DFT (r2SCAN) run on Fe3Cr12S20 (P-1) finished: states at the Fermi level = 0.21 per eV per atom
r2SCAN+rVV10 with HSE06 band edges run on orthorhombic HgCd₃Se₄ (Pmn2₁, No. 31), Li_Cd center, under growth conditions most conducive to the defect, on the 2a site at (0, 0.83, 0.5) finished: formation energy with Fermi level in mid gap = 0.39 eV
DFT (r2SCAN) run on LaCo2In5 (Immm) finished: nearest neighbours (Co–In) = 2.55 Å, nearest neighbours (La–Co) = 3.44 Å
AM05 run on tetragonal PbB₂Se₄ (I422, No. 97) finished: mean electron mass = 0.31 electron masses
DFT-PBEsol run on tetragonal MnPt₇ (I4/mmm, No. 139) finished: lattice constant a = 5.532 Å, lattice constant c = 7.744 Å, density = 19.90 g/cm³, mean distance to the nearest neighbour = 2.752 Å
r2SCAN+rVV10 run on amorphous 33.5HfO₂·29.2TiO₂·29.2ZrO₂·8.1Y₂O₃ (remark: a learned potential made the glass) finished: mean Born charge (Hf) = 5.09 e, mean Born charge (O) = -2.55 e, mean Born charge (Ti) = 4.91 e, mean Born charge (Y) = 4.04 e, mean Born charge (Zr) = 5.28 e
DFT (LDA) run on tephroite (Mn₂SiO₄) finished: longitudinal speed of sound = 6.69 km/s, transverse speed of sound = 3.23 km/s, Debye temperature = 486 K [lab value: longitudinal speed of sound = 6.99 km/s (300 K, isotropic average, from elastic constants), transverse speed of sound = 3.634 km/s (300 K, isotropic average, from elastic constants), Debye temperature = 533 K (single crystal, from elastic constants, mean sound speed from measured single-crystal elastic constants)]
DFT (r2SCAN) run on Pd4Pt4Sb (I4/mmm) finished: plasma frequency = 5.01 eV, rms Fermi velocity = 4.01 ×10⁵ m/s, resistivity times mean free path = 9.08 ×10⁻¹⁶ Ω m², lowest plasma frequency = 4.80 eV, highest plasma frequency = 5.41 eV, resistivity times mean free path along best axis = 7.79 ×10⁻¹⁶ Ω m²
DFT (r2SCAN) run on Hf₅Sn₃/SiGe(001) interface finished: interface energy = 0.41 J/m²
DFT (r2SCAN) run on orthorhombic FeRhIr₄ (Pmmm, No. 47) finished: energy of formation = 0.0 eV per atom
r2SCAN+U run on rhombohedral Li₂AgCrCl₆ (R3, No. 146) finished: mean electron mass = 3.00 electron masses
r2SCAN+rVV10 with HSE06 band edges run on Sc2TeS2 (Immm), S on Te's site, in the growth that favours it most finished: formation energy with Fermi level in mid gap = 0.38 eV
r2SCAN+U run on trigonal NaMgMoF₆ (P-31c, No. 163) finished: mean spins with what they induce (Mo) = 3 μB
BEEF-vdW run on tetragonal PrAgAl₃ (I4mm, No. 107), (100) biaxial strain, ε = +1.5% finished: density of states within about 0.2 eV of the Fermi level = 1.112 states/eV per atom, spin polarisation near the Fermi level = 68.49 %, largest spin moment on one atom = 2.112 μB
rVV10 run on trigonal ZrTeSe (P-3m1, No. 164) finished: elastic constant C33 = 42.51 GPa, elastic constant C44 = 12.14 GPa, Poisson's ratio (Hill average) = 0.240
r2SCAN+rVV10 run on monoclinic K₂NpTe₃ (C2/m, No. 12) finished: volume = 37 Å³ per atom